## yttrium zinc nitride (Y3ZnN) [Pnma, orthorhombic], (010) surface plane
r2SCAN meta-GGA results
surface energy: 1.28 J/m²

## Ca5AgCl12 [C2/m]
r²SCAN+rVV10 shifted to the HSE06 gap results
theoretical onset above band gap: 0.62 eV
direct absorption at 589 nm: 0.15 per μm
efficiency of an ideal solar cell 0.5 μm thick by direct absorption: 12.6 %

## intermetallic Mg3HfPt2 [Pmc21, orthorhombic]
r2SCAN meta-GGA results
permittivity at 633 nm (ε1): -7.5
permittivity at 633 nm (ε2): 19

## L12 CrPt3, (110)-plane biaxial strain: +1.5%
r2SCAN meta-GGA results
density of states within about 0.2 eV of the Fermi level: 1.272 states/eV per atom
mean Fermi velocity: 3.069 10⁵ m/s
spin polarisation near the Fermi level: 49.62 %
largest spin moment on one atom: 3.221 μB
energy relative to the unstrained cell: 7.861 meV/atom
mean in-plane stress, positive in tension: 5.681 GPa
expt.: unstrained CrPt3 (Pm-3m): ordered moment = 2.88 μB (for Cr, polarized neutron diffraction)

## barium ruthenium oxide (BaRu2O6) [P-31m, trigonal]
r2SCAN meta-GGA results
formation energy: -1.59 eV per atom

## lithium yttrium vanadium oxide (Li4Y3VO8) [C2, monoclinic]
HSE06 hybrid DFT results
theoretical band gap: 3.27 eV

## I4/mmm SrGa4(112) on P4/nmm SnO(001)
r²SCAN+rVV10 results
remark: this method failed a lab check: work of separation
work of separation: 0.49 J/m²

## (001)-oriented intermetallic LuMo3 surface [P4/nmm, tetragonal]
r2SCAN meta-GGA results
surface energy: 0.82 J/m²

## La2(CN2)3 [R-3c, rhombohedral]
r2SCAN meta-GGA results
electrons per atom (filled shells, La 5d): 1.2
band centre from the valence band top (filled shells, La 5d): -3.23 eV
electrons per atom (filled shells, La 4f): 0.2
band centre from the valence band top (filled shells, La 4f): -1.79 eV
electrons per atom (filled shells, C 2p): 1.9
band centre from the valence band top (filled shells, C 2p): -4.19 eV

## ZnInAlTe3Se [P1, triclinic]
r2SCAN meta-GGA results
remark: signs depend on the cell's orientation
second-harmonic coefficient (d14): -58.8 pm/V
second-harmonic coefficient (d32): 17.0 pm/V
second-harmonic coefficient (d22): 6.83 pm/V
second-harmonic coefficient (d23): 6.46 pm/V
second-harmonic coefficient (d12): -3.73 pm/V
second-harmonic coefficient (d31): -3.24 pm/V

## Hf4SnC2P [P-6m2]
r2SCAN meta-GGA results
interband ε2 (0.5 eV): 29
interband ε2 (0.75 eV): 34
interband ε2 (1 eV): 22
interband ε2 (1.25 eV): 22
interband ε2 (1.5 eV): 27
interband ε2 (2 eV): 20

## scandium palladium germanide (ScPdGe) [P-6m2, hexagonal]
r2SCAN meta-GGA results
states at the Fermi level per eV per atom of its element (Sc 3d): 0.70
states at the Fermi level per eV per atom of its element (Pd 4d): 0.15
states at the Fermi level per eV per atom of its element (Ge 4s): 0.018
states at the Fermi level per eV per atom of its element (Ge 4p): 0.30